First-principles data

* Sc6SnSi2Se3 (C2/m): r²SCAN field gradient Vzz (Sn) 9.27 ×10²¹ V/m², field gradient's asymmetry (Sn) 0.92, field gradient Vzz (Si) -0.70 ×10²¹ V/m², field gradient's asymmetry (Si) 0.45
* LaInO3 (P63/mmc), (0001) in-plane biaxial strain of -2.4%: M06 theoretical band gap 3.99 eV
* La2Ru3Sn5 (Ibam): r²SCAN states at Fermi level with spin-orbit coupling 0.22 per eV per atom
* Co3CuGa4 (Im-3m): r2SCAN+D3 energy of formation -0.16 eV per atom
* MoCrFe4 (F-43m): r²SCAN absorption of a small sphere in water (400 to 700 nm) 11 μm²/μm³, absorption of a small sphere in water (700 to 1350 nm) 2.8 μm²/μm³
* Ni3AuGe6 (R-3m): r²SCAN states at the Fermi level per eV per atom of its element (Ni 3d) 0.38, states at the Fermi level per eV per atom of its element (Au 5d) 0.10, states at the Fermi level per eV per atom of its element (Ge 4s) 0.085, states at the Fermi level per eV per atom of its element (Ge 4p) 0.21
* SrCo3Si7 (R-3c): r²SCAN mean Bader charge (Sr) 1.23 e, mean Bader charge (Co) -0.60 e, mean Bader charge (Si) 0.08 e
* SrNb2O6 (C2/m): r²SCAN mean electron mass 1.14 electron masses
* Ba4PdCu (P2/m): r2SCAN+rVV10 quadrupole coupling size (Cu) 6.52 MHz, highest NQR line (Cu) 3.39 MHz
* KBa2CoO4 (I4/mmm): r2SCAN+U theoretical band gap 2.11 eV
* Ca2HfO4 (Pbam): r²SCAN shear modulus 75.9 GPa, Young's modulus 192 GPa, Poisson ratio 0.27, density 5.84 g/cm³, hydrostatic bulk modulus 135 GPa, universal anisotropy index 0.48
* InTaF6 (P1): r²SCAN (remark: without LO-TO splitting) top optical phonon 681 cm⁻¹
* I4/mcm W5Si3(100) on P63mc AlN(10-10): r2SCAN+rVV10 (remark: this method failed a lab check: work of separation) work of separation 1.90 J/m²
* Sn3S4 (R-3m), p-type conduction: HSE06 + spin-orbit coupling highest power factor over relaxation time (300 K) 2.9 ×10¹⁰ W/(m K² s), highest power factor over relaxation time (600 K) 1.9 ×10¹⁰ W/(m K² s), highest power factor over relaxation time (900 K) 3.2 ×10¹⁰ W/(m K² s)
* NiPt6Ge (Fmmm): r²SCAN mean Bader charge (Ni) 0.44 e, mean Bader charge (Pt) -0.21 e, mean Bader charge (Ge) 0.82 e
* ScNbO4 (I41/a): PBEsol theoretical band gap 3.34 eV [experimental value: ScNbO4 (monoclinic wolframite-type, P2/c): band gap = 4.8 eV (powder, UV-vis diffuse reflectance)]
* Sn2PbSi (P3m1): HSE06 theoretical band gap 0.00 eV
* NbPt2 (Immm): r²SCAN plasma energy 6.4 eV, root mean square Fermi speed 0.68 ×10⁶ m/s, states of both spins at Fermi level 0.53 per eV per atom, electron phonon coupling lambda 0.43, transport electron phonon coupling 0.46, phonon energy below which half of the transport coupling lies 17 meV
* Ir3Si2 (P-3m1): r²SCAN volume 14.1 Å³ per atom
* NdReGe (P4/nmm): r2SCAN+SOC net moment 1.11 μB per atom
* Ga3SiCN3 (Pm): HISS theoretical band gap by HISS 4.65 eV, theoretical excess of the least direct gap over the band gap by HISS 0.00 eV
* Cr16O23 (C2): r2SCAN+U bulk modulus 215 GPa
* Y3Pd2 (R-3): r²SCAN electrons outside the atoms per formula unit 0.04
* Ni3In (I4/mmm): r²SCAN resistivity at 300 K 9.8 μΩ cm [experimental value: Ni3In (P63/mmc): resistivity = 142 μΩ cm (film, 20 nm, in the basal plane, 300 K)]